[r2SCAN+rVV10] glassy 74.3TiO₂-7.4Ga₂O₃-6.9La₂O₃-11.4HfO₂ (mol%) (remark: a learned potential made the glass): vibrational entropy at 300 K = 2.23 k_B per atom, zero-point energy = 71.4 meV/atom
[r2SCAN] tetragonal Ta₃Si (I-4): energy above hull = 27 meV/atom, cohesive energy = 7.59 eV/atom, states at Fermi level = 0.53 per eV per atom, unenhanced Sommerfeld coefficient = 4.96 mJ/(mol K²), density = 14.09 g/cm³, formation energy with spin-orbit coupling = -0.471 eV/atom [measured: Ta3Si (P42/n): formation enthalpy = -154 kJ/mol (298 K); Ta3Si (PTi3 type, P42/n): density = 14.11 g/cm³]
[r2SCAN+rVV10] rhombohedral BaSrZnAl (R3m): energy above hull = 29 meV/atom, cohesive energy = 2.60 eV/atom, states at Fermi level = 0.62 per eV per atom, unenhanced Sommerfeld coefficient = 5.88 mJ/(mol K²), density = 3.52 g/cm³
[r2SCAN+U] monoclinic MgNiP₂O₇ (C2): vibrational entropy (50 K) = 10 J/(mol K), vibrational entropy (100 K) = 40 J/(mol K), vibrational entropy (200 K) = 109 J/(mol K), vibrational entropy (298 K) = 172 J/(mol K), vibrational entropy (600 K) = 318 J/(mol K), vibrational entropy (1000 K) = 444 J/(mol K)
[r2SCAN] Sr2Pt4Zn3In (P-4m2): energy above hull = 30 meV/atom, cohesive energy = 4.07 eV/atom, states at Fermi level = 0.33 per eV per atom, unenhanced Sommerfeld coefficient = 7.8 mJ/(mol K²), density = 10.39 g/cm³, formation energy with spin-orbit coupling = -0.728 eV/atom
[r2SCAN] LaAl2Ge2 (P-3m1): energy above hull = 0.0 meV/atom, cohesive energy = 4.32 eV/atom, states at Fermi level = 0.35 per eV per atom, unenhanced Sommerfeld coefficient = 4.10 mJ/(mol K²), density = 4.99 g/cm³ [measured: Sommerfeld coefficient = 5 mJ/(mol K²) (below about 8 K, from the heat capacity)]
[r2SCAN] triclinic In₂Ti₃S₆ (P-1): energy above hull = 58 meV/atom, cohesive energy = 4.58 eV/atom, states at Fermi level = 0.30 per eV per atom, unenhanced Sommerfeld coefficient = 7.7 mJ/(mol K²), density = 3.75 g/cm³
[r2SCAN] MnPd6Ge (P4/mmm): energy above hull = 56 meV/atom, cohesive energy = 4.31 eV/atom, states at Fermi level = 0.66 per eV per atom, unenhanced Sommerfeld coefficient = 12.40 mJ/(mol K²), density = 10.73 g/cm³
[r2SCAN] monoclinic YMg₅Ag₆ (P2/m): energy above hull = 29 meV/atom, cohesive energy = 2.70 eV/atom, states at Fermi level = 0.36 per eV per atom, unenhanced Sommerfeld coefficient = 10.1 mJ/(mol K²), density = 6.18 g/cm³
[r2SCAN+rVV10] glassy 62.9HfO₂-14.3Al₂O₃-14.9SiO₂-8TiO₂ (mol%) (remark: a learned potential made the glass): vibrational entropy at 300 K = 2.12 k_B per atom, zero-point energy = 78.3 meV/atom
[r2SCAN, harmonic] monoclinic CaCO₃ (C2/c): ratio of the lowest phonon gap's upper edge to its lower (1 if there is no gap) by r2SCAN = 1.1, zero-point energy by r2SCAN = 97.5 meV per atom, vibrational entropy at 298 K by r2SCAN = 72.0 J/(mol K) [measured: CaCO3 (limestone (calcite), R-3c): standard entropy = 92.9 J/(mol K) (298.15 K)]
[r2SCAN] monoclinic Ca₂N₂F (C2/c): energy above hull = 72 meV/atom, cohesive energy = 4.69 eV/atom, states at Fermi level = 0.23 per eV per atom, unenhanced Sommerfeld coefficient = 2.75 mJ/(mol K²), density = 2.86 g/cm³
[r2SCAN] Y4CuGa3 (P4/mmm): energy above hull = 81 meV/atom, cohesive energy = 4.16 eV/atom, states at Fermi level = 0.60 per eV per atom, unenhanced Sommerfeld coefficient = 11.36 mJ/(mol K²), density = 5.84 g/cm³
[PBEsol+DMFT] hexagonal MgHfNi (P-62m): electronic heat capacity coefficient γ = 6.051 mJ/(mol K²)
[r2SCAN] tetragonal MgAl (I4₁/a): energy above hull = 40 meV/atom, cohesive energy = 2.63 eV/atom, states at Fermi level = 0.39 per eV per atom, unenhanced Sommerfeld coefficient = 1.82 mJ/(mol K²), density = 2.12 g/cm³
[PBEsol+DMFT at 600 K with a fixed double counting] orthorhombic CrFeP₂ (Pmn2₁), double counting: fixed, bands: pbesol, kelvin: 600: magnetic ions' share of the states at the poorer edge of the gap by DMFT, taken as 0 if there is no gap or a wide band sets it = 0.00 %, electronic heat capacity coefficient by DMFT = 28.8 mJ/(mol K²)
[r2SCAN+U] monoclinic Y₂MnF₈ (C2/m): vibrational entropy (50 K) = 15 J/(mol K), vibrational entropy (100 K) = 62 J/(mol K), vibrational entropy (200 K) = 170 J/(mol K), vibrational entropy (298 K) = 257 J/(mol K), vibrational entropy (600 K) = 434 J/(mol K), vibrational entropy (1000 K) = 571 J/(mol K)
[r2SCAN] tetragonal LaAgAuSi₂ (I-4m2): energy above hull = 0.0 meV/atom, cohesive energy = 4.52 eV/atom, states at Fermi level = 0.25 per eV per atom, unenhanced Sommerfeld coefficient = 3.00 mJ/(mol K²), density = 8.47 g/cm³, formation energy with spin-orbit coupling = -0.618 eV/atom
[r2SCAN] orthorhombic Y₂NiGaGe₅ (Amm2): energy above hull = 35 meV/atom, cohesive energy = 4.45 eV/atom, states at Fermi level = 0.36 per eV per atom, unenhanced Sommerfeld coefficient = 7.74 mJ/(mol K²), density = 6.43 g/cm³
[PET-OMAD-S (machine-learned potential)] orthorhombic AuCu₂ (Immm): lowest optical phonon at the zone centre (negative if imaginary) = 117.5 cm⁻¹, mean linear thermal expansion coefficient at 300 K = 15.22 10⁻⁶/K, mean Grüneisen parameter at 300 K = 2.334, heat capacity at constant pressure at 300 K = 74.19 J/(mol K), entropy at 298.15 K = 113.40 J/(mol K)
[r2SCAN+rVV10] tetragonal La₂Pt₂Te (I4/mmm): energy above hull = 116 meV/atom, cohesive energy = 5.95 eV/atom, states at Fermi level = 0.49 per eV per atom, unenhanced Sommerfeld coefficient = 5.80 mJ/(mol K²), density = 10.03 g/cm³, formation energy with spin-orbit coupling = -1.282 eV/atom
[LDA] rock salt PbSe (Fm-3m): mean linear thermal expansion coefficient at 300 K = 16.35 10⁻⁶/K, mean Grüneisen parameter at 300 K = 1.951, heat capacity at constant pressure at 300 K = 50.46 J/(mol K), entropy at 298.15 K = 98.56 J/(mol K) [measured: linear thermal expansion coefficient = 19.5 10⁻⁶/K (rock-salt, 300 K), Grüneisen parameter = 2 (powder, 298 K, thermodynamic), heat capacity = 50.2 J/(mol K) (298.15 K, evaluated compilation), standard entropy = 102.51 J/(mol K)]
[r2SCAN] YPdF5 (P-1): isochoric heat capacity (50 K) = 42.7 J/(mol K), isochoric heat capacity (100 K) = 84.7 J/(mol K), isochoric heat capacity (200 K) = 129.5 J/(mol K), isochoric heat capacity (298 K) = 149.8 J/(mol K), isochoric heat capacity (600 K) = 167.3 J/(mol K), isochoric heat capacity (1000 K) = 172.2 J/(mol K)
[r2SCAN] trigonal TaMn₃ (P3m1): cohesive energy = 4.45 eV/atom, states at Fermi level = 0.62 per eV per atom, unenhanced Sommerfeld coefficient = 5.84 mJ/(mol K²), density = 10.23 g/cm³, formation energy with spin-orbit coupling = -0.048 eV/atom